Heat capacity at 300 K, by material and method

### AlB2-type NbB2
| source | value | notes |
|---|---|---|
| experiment | 48 J/(mol K) | heat capacity, hexagonal |
| experiment | 49.41 J/(mol K) | heat capacity, 298.16 K |
| experiment | 47.78 J/(mol K) | heat capacity |
| experiment | 11.445 cal/(mol K) | heat capacity, 298 K |
| r²SCAN | 50.4 J/(K mol NbB2) | calculated |
| DFT-LDA | 49.08 J/(K mol NbB2) | calculated |
| PBEsol, quasi-harmonic to first order, at constant pressure | 50.1 J/(K mol NbB2) | calculated |
| GGA-PBEsol | 49.5 J/(K mol NbB2) | calculated |
| PET-OMAD-S (machine-learned potential) | 50.64 J/(K mol NbB2) | calculated |

### antifluorite Li2Se
| source | value | notes |
|---|---|---|
| experiment | 71.47 J/(mol K) | heat capacity, 298.15 K |
| GGA-PBE | 67.65 J/(K mol Li2Se) | calculated |
| GGA-PBEsol | 66.75 J/(K mol Li2Se) | calculated |
| PET-OMAD-S (machine-learned potential) | 67.38 J/(K mol Li2Se) | calculated |

### A15 V3Si
| source | value | notes |
|---|---|---|
| experiment | 91.4 J/(mol K) | heat capacity, 298.15 K |
| GGA-PBEsol | 92.96 J/(K mol V3Si) | calculated |
| PET-OMAD-S (machine-learned potential) | 89.68 J/(K mol V3Si) | calculated |

### cubic perovskite KTaO3
| source | value | notes |
|---|---|---|
| experiment | 100 J/(mol K) | heat capacity, powder, 303.15 K, differential scanning calorimetry |
| GGA-PBEsol | 101.8 J/(K mol KTaO3) | calculated |
| PET-OMAD-S (machine-learned potential) | 102.4 J/(K mol KTaO3) | calculated |